Computed values

Experiment gives Na3Sn2ClF6 (R-3c) a = 5.741, c = 43.503 Å (296 K, X-ray diffraction).
Q: What does GGA-PBE give for Na3Sn2ClF6 in R-3c?
A: The cell parameter a is 5.853 Å and the c-axis lattice parameter is 44.887 Å.

Task: estimate the HSE06 + spin-orbit coupling result for conduction-band electrons in barium lanthanum tantalum oxide Ba2LaTaO6 in C2/m.
Answer: S at carrier concentration 1e+18 cm⁻³ and T = 300 K -578 μV K⁻¹, S at carrier concentration 1e+19 cm⁻³ and T = 300 K -380 μV K⁻¹, S at carrier concentration 1e+20 cm⁻³ and T = 300 K -190 μV K⁻¹ and S at carrier concentration 1e+21 cm⁻³ and T = 300 K -66 μV K⁻¹

Task: estimate the r2SCAN+rVV10 result for Sr3Er2UAs6 in C2/m.
Answer: hole effective mass at 15° from the normal to the bc plane 0.80 m0, hole effective mass mh* at 15° from [001] 2.0 m0 and mh* along b 2.4 m0

Q: What does HSEsol give for the (1 1 0) facet of sodium lithium rhodium hydride Na2LiRhH6 in Fm-3m (5.1 Å film)?
A: The surface EA is 1.67 eV.

Task: estimate the r2SCAN+U result for the rubidium cerium actinium oxide Rb4CeAc3O8 in R-3m.
Answer: energy separation to the next valence band of the same spin 2.42 eV and energy separation between the spin-up and spin-down valence-band maxima 2.43 eV

Q: What does HISS give for W2Mo in Cmcm (remark: without LO-TO splitting)?
A: The highest phonon wavenumber at q = 0 (without LO–TO splitting) is 273 cm^-1.

Task: estimate the r2SCAN+U result for a neutral O vacancy in La2MgMnO6 in R-3 (O-rich).
Answer: change in net magnetic moment 0.0 Bohr magnetons

Q: What does r2SCAN+D4 give for the cadmium zinc telluride CdZn3Te4 in P-4m2?
A: The lowest Γ-point phonon frequency excluding acoustic modes (imaginary reported as negative) is 37.31 cm^-1, the relative permittivity εr (electronic contribution, averaged over directions) is 7.778 and the isotropically averaged refractive index n(λ → ∞) is 2.789.

Task: estimate the HSE result for the copper silver zinc bromide CuAgZnBr4 in P1.
Answer: calculated band gap Eg 2.82 eV

Task: estimate the r²SCAN result for the Pd-Pt-In compound Pd6PtIn2 in Fmmm.
Answer: CIELAB lightness L* 81, color coordinate a* 1, b* (CIELAB color) 5 and CIELAB chroma C* 5

Q: What does HISS give for Rb2TeBr4I2 in I4/m?
A: The lowest Γ-point phonon frequency excluding acoustic modes (imaginary reported as negative) is 22.22 cm^-1.

Task: estimate the r²SCAN result for the Ca-Cu-Al compound CaCu4Al6 in P-6m2.
Answer: unscreened Drude plasma frequency ħω_p 4.78 eV, smallest principal value of unscreened ħω_p 4.14 eV, lowest-energy plasmon 15.45 eV, −Re(ε)/Im(ε) at a wavelength of 633 nm 0.33, αs (opaque sample) 32 % and luminous transmittance T_lum for a 10 nm thin film 17 %

Task: estimate the HSE result for the barium nickel fluoride BaNiF4 in Cmc2_1 (on the r2SCAN+rVV10 structure) (remark: on the structure from r²SCAN+rVV10).
Answer: ε∞ 2.43

Q: What does GGA-PBEsol give for the zirconium nickel germanide ZrNi2Ge in P6_3/mmc (+2.4% biaxial strain in the (0001) plane, other dimensions held)?
A: The density of electronic states g(E) within roughly 0.2 eV on either side of the Fermi level is 0.680 states/eV per atom, the total energy per atom referenced to zero strain is 20.71 meV/atom and the average in-plane stress (σxx + σyy)/2 (tensile > 0) is 9.437 GPa.

Q: What does r²SCAN give for CmIr2 in Fd-3m?
A: The dNN(Ir–Ir) is 2.68 Å and the Cm–Ir nearest-neighbor distance is 3.15 Å.

Task: estimate the r²SCAN result for K2MgZr2S6 in C2/m.
Answer: r2SCAN Eg w/o SOC 1.95 eV